First-principles data

Formula	Space group	System	measured	Method	B0 [GPa]
half-Heusler MgNiSb	-	-	-	PBEsol	93
NaOH	P21/m	-	-	r²SCAN+rVV10	35
IrPdSi2	P4/mmm, tetragonal	-	-	PBEsol	214
B19 MoIr	-	-	-	PBEsol	342
halite (table salt)	-	-	bulk modulus = 24 GPa (NaCl structure, 298 K, adiabatic)	PBEsol	27
TiMoBC	Cmcm, orthorhombic	-	-	PBE	269
TbRhBi	P63mc	-	-	r²SCAN	96
AuGaPAs	P3m1	-	-	PBEsol	81
YB3	Pbam	-	-	PBE	151
cubic rhenium trioxide	-	P = 20 GPa	ReO3 (Pm-3m) at ambient pressure: bulk modulus = 211 GPa (from measured elastic constants)	PBEsol	347
Zr3B4S	P-6m2, hexagonal	-	-	PBE	205
HgZn2Se3	Imm2, orthorhombic	-	-	PBEsol	61